r2SCAN+rVV10 run on rhombohedral Ba2SeI (R-3m, no. 166) finished: atomic volume = 39 Å³/atom
r2SCAN+rVV10 run on rhombohedral GeSb2Te4 (R3m, no. 160) finished: atomic volume = 32 Å³/atom
HSE run on trigonal cobalt aluminum silicide Co2AlSi2 (P-3m1, no. 164) finished: atomic volume = 12 Å³/atom
SOGGA run on orthorhombic AlWSe2S2 (Cmmm, no. 65) finished: atomic volume = 20 Å³/atom
r2SCAN+rVV10 run on orthorhombic niobium tungsten vanadium selenide Nb2WVSe8 (Cmmm, no. 65) finished: atomic volume = 22 Å³/atom
HSE run on monoclinic hafnium titanium nickel antimonide Hf2Ti4NiSb (Pm, no. 6), +0.8% biaxial strain in the (100) plane finished: atomic volume = 18 Å³/atom
PET-OMAD-S (machine-learned potential) run on rhombohedral PtGe4S2Se3 (R3m, no. 160) finished: atomic volume = 19 Å³/atom
PBEsol+D3(BJ) run on AgInI4 (I-4), at 3 GPa finished: atomic volume = 32 Å³/atom
r²SCAN run on Co2GaAl (P-6m2) finished: atomic volume = 12 Å³/atom
GGA-PBEsol run on In3Al2AsSb4 (R3m), -1.5% biaxial strain in the (0001) plane finished: atomic volume = 30 Å³/atom
r²SCAN run on Al0.746Pt0.254 (Fm-3m, no. 225), substitutionally disordered alloy finished: atomic volume = 15 Å³/atom
r2SCAN+rVV10 run on monoclinic rubidium thallium uranium sulfide RbTl3U2S6 (C2/m, no. 12) finished: atomic volume = 28 Å³/atom
GGA-PBEsol run on trigonal strontium scandium zirconium oxide SrSc2ZrO6 (P-3m1, no. 164) finished: atomic volume = 13 Å³/atom
HSE03 run on orthorhombic V2Co3 intermetallic (Cmcm, no. 63) finished: atomic volume = 11 Å³/atom
r²SCAN run on tetragonal tungsten platinum phosphide WPt5P (P4/mmm, no. 123) finished: atomic volume = 15 Å³/atom
AM05 run on TaNbCo2Ag4 (P-4m2) finished: atomic volume = 15 Å³/atom
SCAN run on tetragonal hafnium selenide HfSe (I4_1md, no. 109) finished: atomic volume = 19 Å³/atom
r²SCAN run on rhombohedral Nd4Si3S12 (R3c, no. 161) finished: atomic volume = 22 Å³/atom
r2SCAN+rVV10 run on monoclinic NiAuO5N (P2_1/c, no. 14) finished: atomic volume = 11 Å³/atom
PET-OMAD-S (machine-learned potential) run on orthorhombic K4IBrCl2F4 (Amm2, no. 38), -4.5% biaxial strain in the (001) plane finished: atomic volume = 23 Å³/atom
r2SCAN+rVV10 run on monoclinic rubidium aluminum arsenide Rb3Al2As3 (P2_1/m, no. 11) finished: atomic volume = 29 Å³/atom
PET-OMat-S+D3(BJ) (machine-learned potential) run on rhombohedral zinc lead tin sulfide Zn2Pb2SnS5 (R3m, no. 160) finished: atomic volume = 21 Å³/atom
GGA-PBEsol run on cubic NbRu2Al intermetallic (Fm-3m, no. 225), +1.5% biaxial strain in the (001) plane finished: atomic volume = 15 Å³/atom; vs lab value: unstrained NbRu2Al (Fm-3m): volume = 14.43 Å³/atom (diffraction)
r2SCAN+rVV10 run on triclinic PbRb2SeS2 (P-1, no. 2) finished: atomic volume = 34 Å³/atom
PBEsol+D3 run on hexagonal calcium fluoride CaF2 (P6_3/mmc, no. 194) finished: atomic volume = 12 Å³/atom; vs lab value: CaF2 (Fm-3m): volume = 13.59 Å³/atom (298 K, diffraction)
GGA-PBEsol run on trigonal SnGeSi4 (P3m1, no. 156) finished: atomic volume = 23 Å³/atom
r²SCAN run on trigonal Ba2H3I (P-3m1, no. 164) finished: atomic volume = 24 Å³/atom
MACE-MPA-0+D3(BJ) (machine-learned potential) run on monoclinic Hf2TeSeH2I2 (Pm, no. 6) finished: atomic volume = 22 Å³/atom
PET-OMat-S (machine-learned potential) run on M'-type TaGdO4, +1% biaxial strain in the (001) plane finished: atomic volume = 13 Å³/atom; vs lab value: unstrained TaGdO4 (P2/c): volume = 12.61 Å³/atom (diffraction)
r2SCAN+rVV10 run on GeCl2 (C2/c) finished: atomic volume = 26 Å³/atom
r2SCAN+rVV10 run on FeTa2Se5 (Cmcm) finished: atomic volume = 22 Å³/atom
r²SCAN run on In (I4/mmm) finished: atomic volume = 26 Å³/atom; vs lab value: volume = 25.49 Å³/atom (diffraction)